Computed values

r2SCAN+rVV10 gives KLiNd₂Mo₄O₁₆ (C2/c) a heat of formation of -2.65 eV/atom.
optB86b-vdW predicts that copper cadmium iodide (Cu₂CdI₄) (I222) has a density of 5.39 g/cm3 and a decomposition energy ΔEd (compound minus competing phases) of 36 meV/atom.
r²SCAN predicts that platinum germanide (Pt₃Ge) (I4/mcm) has a shear modulus G of 27 GPa and a Young's modulus (Y) of 78 GPa.
PBE+D3(BJ) predicts that a 2D sheet of cadmium hafnium chloride (CdHfCl₆) (R3) (3 layers) has a cleavage energy Ecl of 0.18 J m⁻².
Boltzmann equation in PBEsol gives lithium titanium oxide (Li₂TiO₃) (Imm2) (temperature: 300) an average phonon thermal conductivity at 300 K from Boltzmann transport with the PBEsol functional of 9.35 W/(m·K), a lattice thermal conductivity along the least conductive direction at 300 K (BTE, PBEsol) of 5.62 W/(m·K), a max/min anisotropy ratio of κ_lat at 300 K from Boltzmann transport calculations using the PBEsol functional of 2.34, a mean relative phonon linewidth at 300 K (BTE, PBEsol) of 3.9 % and a κC/(κP + κC) at T = 300 K (PBEsol phonon BTE) of 7 %. In experiments on Li2TiO3 (C2/c), the thermal conductivity is 3 W/(m K) (polycrystal, 300 K, laser flash diffusivity and heat capacity).
PBE+D3 gives CdSnPAs (R3m) (-2.4% uniaxial strain along [0001], other dimensions held) a calculated energy gap of 0.00 eV.
HSE06 gives potassium magnesium hydride (KMgH₃) (Pm-3m) (-2.25% uniaxial strain along [111]) a calculated energy gap of 3.68 eV.
PBE predicts that TaMnSi (Pnma) has a calculated energy gap of 0.00 eV.
r²SCAN predicts that lanthanum silver silicide (LaAgSi) (I4₁md) has a density of 6.38 g/cm3, a decomposition energy ΔEd (compound minus competing phases) of 53 meV/atom, an E_coh of 4.39 eV/atom and a D(EF) of 0.68 per eV per atom.
PBE gives intermetallic LiErSn (P6₃mc) a density of 7.13 g/cm3, a decomposition energy ΔEd (compound minus competing phases) of -62 meV/atom and a D(EF) of 0.23 per eV per atom.
r²SCAN gives the (010) surface plane of indium gallium arsenide (In₂GaAs₃) (Cc) (19.0 Å film) (remark: doubtful: it includes the strain energy of another functional's geometry) a surface energy γ of 0.62 J m⁻².
r²SCAN predicts that Ca2N (R-3m) has a basal-plane ρλ of 21.93 10⁻¹⁶ Ω m² and a (ρλ)_c of 293.8 10⁻¹⁶ Ω m².